When RbNaAgBi (P21/m) is calculated with r2SCAN+rVV10, the principal component of the electric field gradient at the rubidium site is -3.06 ×10²¹ V/m², the η of the EFG at Rb is 0.25, the absolute value of the nuclear quadrupole coupling constant of rubidium is 9.87 MHz, the highest nuclear quadrupole resonance frequency of rubidium is 4.98 MHz, the principal component of the electric field gradient at the sodium site is 0.55 ×10²¹ V/m² and the η of the EFG at Na is 0.07.
When SnPd4B (Cmc21, no. 36) is calculated with r2SCAN meta-GGA, the R at λ = 450 nm is 45 %, the R at λ = 550 nm is 54 %, the R at λ = 633 nm is 57 % and the R at λ = 650 nm is 59 %.
When Ni3Ir2B2 (C2/m) is calculated with r2SCAN meta-GGA, the C_abs/V of a small sphere in water (400–700 nm) is 17 μm²/μm³ and the C_abs/V of a small sphere in water (700–1350 nm) is 4.2 μm²/μm³.
When an interstitial H atom (H_i) in TlCdN3O6 (R3, no. 146) (μi fixed by the host's decomposition phases) is calculated with r2SCAN with HSE06 band edges, the formation energy with the Fermi level at midgap is 2.04 eV.
We ran HSE06 hybrid DFT on BiYO3 (C2/m, no. 12) and found that its calculated band-gap energy is 3.31 eV. When BiYO3 (defective fluorite-type cubic, Fm-3m) is measured, the smallest direct gap is 3.6 eV (film, spectroscopic ellipsometry and optical transmission).
When MnLi5Br8 (Cmmm, no. 65) is calculated with r2SCAN+U, the shortest Mn–Br distance is 2.51 Å and the shortest Li–Br distance is 2.66 Å.
We ran r2SCAN+rVV10 with HSE06 band edges on a Fe dopant on a Mg site (Fe_Mg) in ZnMg3Se4 (P-43m, no. 215) (defect formation energy minimized over growth conditions) and found that its formation energy with the Fermi level at midgap is 0.35 eV.
When Ta5Sb4 (I4/m, no. 87) is calculated with r2SCAN meta-GGA, the magnetization M is 0.00 μB/atom.
When Ga4Au8Ca (I4/mmm, no. 139) is calculated with r2SCAN meta-GGA, the resistivity × MFP, worst axis is 14.5 ×10⁻¹⁶ Ω m².
We ran r2SCAN meta-GGA on NdSeF (P4/nmm) (at 300 K) and found that its intragrain lattice thermal conductivity along a for a grain size of 100 nm is 3.7 W/m-K, its b-axis lattice thermal conductivity of a single 100 nm grain is 3.7 W/m-K and its phonon thermal conductivity in the c direction inside one 100 nm grain is 3.0 W/m-K.
We ran r2SCAN meta-GGA on Y3RbF10 (Fm-3m, no. 225) and found that its E_above_hull is 0.0 meV/atom, its E_coh is 5.87 eV atom⁻¹ and its ρ is 4.63 g/cm³.
When a Mo dopant on a C site (Mo_C) in 4H-SiC (2b position, fractional coordinates 1/3, 2/3, 0.44) is calculated with r2SCAN with HSE06 band edges (remark: further charges may be stable), the ε(3+/2+) − Ev is 0.57 eV, the Ec − ε(3+/2+) is 2.58 eV, the ε(2+/+) − Ev is 1.30 eV, the Ec − ε(2+/+) is 1.84 eV, the ε(+/0) − Ev is 1.81 eV and the Ec − ε(+/0) is 1.33 eV.
We ran r2SCAN+D3(BJ) on PtTiS4 (P-3m1, no. 164) (at the lattice parameters of TiPtSe4) and found that its lowest zone-center optical phonon frequency (negative if imaginary) is 16.99 cm-1.
When K2HgNpCl6 (R3) is calculated with r2SCAN+rVV10, the local magnetic moment on Np is 2.86 μ_B.
When Th7Pt3 (P63mc) is calculated with r2SCAN meta-GGA, the second-order elastic constant C11 is 121 GPa, the second-order elastic constant C12 is 67.0 GPa, the second-order elastic constant C13 is 63.1 GPa, the second-order elastic constant C33 is 117 GPa and the second-order elastic constant C44 is 27.6 GPa.
When PtGeS (Pca21) (carriers: electrons) is calculated with HSE06 without spin-orbit coupling, over all directions, the electron band mass is 0.26 mₑ.
When CuSbTe (C2/m, no. 12) is calculated with rev-vdW-DF2, the surface energy of the most stable facet and termination is 0.18 J/m2 and the WF of the most easily formed facet in its most stable termination is 4.13 eV.
When In3IrLa3Ge2 (P-62m, no. 189) is calculated with r2SCAN meta-GGA (remark: metallic, and in good metals electrons carry most of the heat), the K/μ is 1.60, the longitudinal wave velocity is 4.19 km s⁻¹, the transverse speed of sound is 2.45 km s⁻¹, the average speed of sound is 2.71 km s⁻¹, the TD is 278 K and the κ_min is 0.60 W/m-K.
We ran HSE06 hybrid DFT on C6H8CuN10O2 (P21/c, no. 14) and found that its size of the largest magnetic moment inside any copper atomic sphere is 0.76 μ_B.
We ran r2SCAN meta-GGA on Ta5Nb4Al (C2/m) and found that its electronic density of states at the Fermi level N(EF) is 0.97 per eV per atom.
When TiMgY2N (P4/mmm, no. 123) is calculated with r2SCAN meta-GGA, the principal component of the electric field gradient at the yttrium site is -8.24 ×10²¹ V/m², the η of the EFG at Y is 0.59, the principal component of the electric field gradient at the magnesium site is 0.43 ×10²¹ V/m², the η of the EFG at Mg is 0.38, the absolute value of the nuclear quadrupole coupling constant of magnesium is 2.08 MHz and the highest nuclear quadrupole resonance frequency of magnesium is 0.607 MHz.
We ran r2SCAN with HSE06 band edges on C on O's site in BaSi6ON8 (Imm2) (in the growth that favours it most) and found that its formation energy with the Fermi level at midgap is 3.07 eV.
We ran r2SCAN+rVV10 shifted to the HSE06 gap on C5H4ClNO2 (P21/c, no. 14) and found that its refractive index at 589 nm for light polarized along c is 1.59, its RI at 589 nm (along b) is 1.78 and its RI (589 nm, ⊥ bc plane) is 2.35.
We ran r2SCAN meta-GGA on Al5Ir6Mg (Immm, no. 71) and found that its bulk modulus B is 237 GPa.